First-principles data

grumiplucite (Bi2HgS4), absolute temperature 300 K
functional: r2SCAN+rVV10
lattice thermal conductivity: 1.6 W/mK
lattice thermal conductivity κl in the absence of isotopic disorder: 1.6 W/mK
lattice thermal conductivity κL for 100 nm grains: 1.2 W/mK
phononic thermal diffusivity: 1.0 mm²/s
isochoric heat capacity per unit volume: 1.54 MJ/(m³ K)
anharmonic phonon linewidth as a percentage of phonon frequency (weighted by heat capacity): 3.8

Pt3Sb2 [Ibam]
functional: DFT (r2SCAN)
NN Pt–Sb separation: 2.59 angstrom

tetragonal KReF8 [P4/nmm, no. 129]
functional: DFT (r2SCAN)
phonon free energy Fph(50 K): 58 meV per atom
phonon free energy Fph(100 K): 54 meV per atom
phonon free energy Fph(200 K): 39 meV per atom
phonon free energy Fph(298 K): 16 meV per atom
phonon free energy Fph(600 K): -92 meV per atom
phonon free energy Fph(1000 K): -292 meV per atom

BaIn6 [P4/nbm]
functional: DFT (r2SCAN)
(ρλ)_max (worst transport axis): 58.0 ×10⁻¹⁶ Ω m²

monoclinic AgMgP2O7 [C2, no. 5], absolute temperature 600 K
functional: DFT (r2SCAN)
κ_lat (a axis): 1.6 W/mK
κ_lat (b axis): 1.7 W/mK
κL along c: 2.0 W/mK

orthorhombic CaLaRh2Ga4 [Amm2, no. 38]
functional: DFT (r2SCAN)
remark: metallic, and in good metals electrons carry most of the heat
K/G: 2.74
longitudinal wave velocity: 3.99 km s⁻¹
shear-wave speed cs: 1.97 km s⁻¹
mean sound velocity vm: 2.22 km s⁻¹
Debye temperature: 245 K
minimum phonon thermal conductivity: 0.61 W/mK

monoclinic Mg2Cr2O7 [C2/m, no. 12]
functional: r2SCAN+U
formation energy per atom: -2.26 eV/atom

Ba2BiPaS6 [C2/m]
functional: r2SCAN+rVV10 shifted to the HSE06 gap
b-axis refractive index at 589 nm: 2.89
index of refraction at 589 nm approximately perpendicular to the bc-plane: 2.91
589 nm refractive index for polarization 5° off the c-axis: 2.93

C16 Zr2Ni [I4/mcm, no. 140]
functional: rev-vdW-DF2
Ni spin moment: 0.00 μ_B

tetragonal ordered LaPd2In0.5Al1.5 [P-4m2, no. 115]
functional: DFT (r2SCAN)
(ρλ)_max (worst transport axis): 34.7 ×10⁻¹⁶ Ω m²

tetragonal ordered Mg0.25Cd0.25Zn0.5Se [I-42m, no. 121], free holes
functional: HSE06 + spin-orbit coupling
absolute Seebeck coefficient S(T = 300 K) at doping level N = 1e+18 cm⁻³: 513 μV/K
absolute Seebeck coefficient S(T = 300 K) at doping level N = 1e+19 cm⁻³: 321 μV/K
absolute Seebeck coefficient S(T = 300 K) at doping level N = 1e+20 cm⁻³: 152 μV/K
absolute Seebeck coefficient S(T = 300 K) at doping level N = 1e+21 cm⁻³: 50 μV/K

rhombohedral ZnTiW(PO4)3 [R3c, no. 161]
functional: hybrid DFT (HSE06)
theoretical bandgap: 0.52 eV

orthorhombic ordered Rb2AuAs0.5P0.5 [Amm2, no. 38]
functional: hybrid DFT (HSE06)
theoretical smallest valence-to-conduction band separation at the same k-point: 1.50 eV
theoretical E_gap with SO coupling: 1.43 eV
theoretical minimum vertical band gap in the presence of SOC: 1.43 eV

TiRhCoTl [I-4m2], on the lattice of TiRhCoCd
functional: DFT (r2SCAN)
B0: 223 GPa

hexagonal niobium(IV) carbide [P63/mmc, no. 194]
functional: DFT (r2SCAN)
optical dielectric constant (real part, 633 nm): -2.2
imaginary part of the dielectric function at 633 nm: 15

triclinic Pb(AsF6)F [P-1, no. 2]
functional: r2SCAN+rVV10
distance to the convex hull: 0.0 meV per atom
cohesive energy per atom: 3.86 eV/atom
mass density: 6.04 g/cm3
formation energy with SOC: -2.446 eV/atom

platinum(001)/rock salt-structured strontium oxide (001)
functional: r2SCAN+rVV10
remark: this method failed a lab check: a work of adhesion's change between two substrates
separation work: 1.34 J/m^2
effective work of adhesion min(W_sep, 2γ_metal): 1.34 J/m^2
Young's contact angle: 118 °

LiYCu2P2 [P-3m1]
functional: DFT (LDA)
density of states within about 0.4 eV of the Fermi energy: 0.099 states/eV per atom

hexagonal Sc6CoSe2 [P-62m, no. 189]
functional: DFT-PBEsol
volume: 18.8 Å³/atom

hexagonal LaHI2 [P63/mmc, no. 194]
functional: vdW-DF
volume: 32.7 Å³/atom

triclinic ordered MgAgGaSe0.5S2.5 [P1, no. 1]
functional: hybrid DFT (HSE06)
formation energy per atom: -0.92 eV/atom

hexagonal YAlGe [P-6m2, no. 187]
functional: DFT (r2SCAN)
ε2 at 3 eV excluding the intraband (Drude) term: 14
ε2 at 5 eV excluding the intraband (Drude) term: 9.0

monoclinic Sr2In5Sn4 [C2/m, no. 12]
functional: DFT (r2SCAN)
Sr 4d PDOS at EF (states/eV/Sr atom): 0.25
In 5s PDOS at EF (states/eV/In atom): 0.11
In 5p PDOS at EF (states/eV/In atom): 0.22
Sn 5s PDOS at EF (states/eV/Sn atom): 0.049
Sn 5p PDOS at EF (states/eV/Sn atom): 0.40

trigonal Ni3InSn4Sb [P-3m1, no. 164], (0001) surface plane, slab: large
functional: DFT (r2SCAN)
r2SCAN-calculated adsorption energy E_ads for OH: 0.46 eV
r2SCAN-calculated adsorption energy E_ads for COOH: -0.09 eV
OH adsorption energy minus COOH adsorption energy with the r2SCAN meta-GGA functional: 0.55 eV

Cd0.3125Zn0.6875Se–Mg0.75Zn0.25Se heterointerface, strained to Zn0.75Cd0.25Se (001)
functional: HSE06 + spin-orbit coupling
conduction band offset ΔEc (positive if lower in Cd0.3125Zn0.6875Se): 0.570 eV
valence band offset ΔEv (positive if lower in Mg0.75Zn0.25Se): 0.653 eV
theoretical energy gap of Cd0.3125Zn0.6875Se: 1.91 eV
theoretical energy gap of Mg0.75Zn0.25Se: 3.13 eV

triclinic Tl11AuPa4F32 [P1, no. 1]
functional: PBE0
net magnetic moment μ: 0.00 μB/atom

triclinic AmHP4O12 [P-1, no. 2]
functional: DFT (r2SCAN)
zz component of the H electric-field-gradient tensor in its principal axis system: 3.00 ×10²¹ V/m²
electric field gradient asymmetry η at the hydrogen nucleus: 0.11
H quadrupolar coupling constant CQ (absolute value): 0.207 MHz
highest H NQR frequency: 0.161 MHz

Na2TlIrCl8 [P2/m]
functional: r2SCAN+rVV10 shifted to the HSE06 gap
589 nm refractive index for polarization 27° off the c-axis: 2.03
n(589 nm) at 30° from the a axis: 2.16
b-axis refractive index at 589 nm: 2.70

Cd6ZnSe3Te4 [Cm]
functional: DFT-PBEsol
formation energy per atom: -0.46 eV/atom

orthorhombic boron thiophosphate [I222, no. 23]
functional: r2SCAN and r2SCAN+rVV10
remark: signs depend on the cell's orientation
ionic contribution to the Pockels coefficient r41: 0.98 pm/V
ionic contribution to the Pockels coefficient r52: 0.26 pm/V
ionic contribution to the Pockels coefficient r63: 0.13 pm/V

tetragonal In2GeS [I-42d, no. 122]
functional: MACE-MPA-0 (machine-learned potential)
shear modulus (VRH average): 15.79 GPa
E_Hill: 42.73 GPa
C11: 59.55 GPa
C12: 43.22 GPa
C13: 40.86 GPa
C33: 67.75 GPa

zircon-type yttrium orthoarsenate
functional: DFT (r2SCAN)
B0: 140 GPa
experiment: bulk modulus = 142 GPa (zircon, powder, 300 K, high-pressure XRD)